First-principles data

When Sc4Ir7Si6 (space group Im-3m) (compare: elements) is calculated with RPBE, the V0 (RPBE) is 15.66 Å^3/atom and the RPBE formation energy is -1.022 eV per atom.
In experiments on VCr2C2 (Cmcm), the volume is 9.27 Å³/atom (diffraction). We ran RPBE on VCr2C2 (space group Cmcm) (compare: mixture) and found that its V0 (RPBE) is 9.40 Å^3/atom, its RPBE formation energy is -0.150 eV per atom and its RPBE max. site moment is 0.00 μ_B.
As measured, AgReO4 (I41/a) has a formation enthalpy of -176 kcal/mol (298 K). As measured, AgReO4 (I41/a) has a volume of 14.18 Å³/atom (297 K, diffraction). We ran RPBE on AgReO4 (space group P3121) (compare: structure) and found that its V0 (RPBE) is 29.15 Å^3/atom and its RPBE formation energy is -1.311 eV per atom.
When Rb3NaPb4O6 (space group R3, #146) (compare: mixture) is calculated with RPBE, the V0 (RPBE) is 26.51 Å^3/atom and the RPBE formation energy is -1.117 eV per atom.
We ran RPBE on dilithium phosphate (Li2HPO4) (space group Pmn21, #31) (compare: mixture) and found that its V0 (RPBE) is 11.41 Å^3/atom and its RPBE formation energy is -1.970 eV per atom.
We ran RPBE on Pd2AgGa (space group P4/mmm) (compare: mixture) and found that its V0 (RPBE) is 16.20 Å^3/atom and its RPBE formation energy is -0.424 eV per atom.
When YTaN2 (space group P63/mmc, #194) (compare: mixture) is calculated with RPBE, the V0 (RPBE) is 12.38 Å^3/atom and the RPBE formation energy is -1.244 eV per atom.
We ran RPBE on K2CuAuI4 (space group Fmm2) (compare: mixture) and found that its V0 (RPBE) is 61.07 Å^3/atom and its RPBE formation energy is -0.830 eV per atom.
We ran RPBE on Rh2As (space group Fm-3m) (compare: elements) and found that its V0 (RPBE) is 16.03 Å^3/atom and its RPBE formation energy is -0.425 eV per atom.
When Sr5Sm2O8 (space group P-3m1, #164) (compare: mixture) is calculated with RPBE (remark: 4f levels left out), the V0 (RPBE) is 19.44 Å^3/atom and the RPBE formation energy is -2.717 eV per atom.
When calcium nitride fluoride (Ca2NF) (space group I41/amd, #141) (compare: mixture) is calculated with RPBE, the V0 (RPBE) is 16.51 Å^3/atom and the RPBE formation energy is -1.877 eV per atom.
We ran RPBE on K2GdCuMo2O10 (space group P-1, #2) (compare: mixture) and found that its V0 (RPBE) is 17.62 Å^3/atom, its RPBE formation energy is -1.965 eV per atom and its RPBE max. site moment is 6.82 μ_B.
When GdTa4C5 (space group R-3m) (compare: mixture) is calculated with RPBE, the V0 (RPBE) is 12.20 Å^3/atom, the RPBE formation energy is -0.490 eV per atom and the RPBE max. site moment is 6.82 μ_B.
We ran RPBE on Ni2Sb (space group Pnma, #62) (compare: mixture) and found that its V0 (RPBE) is 14.77 Å^3/atom and its RPBE formation energy is -0.050 eV per atom.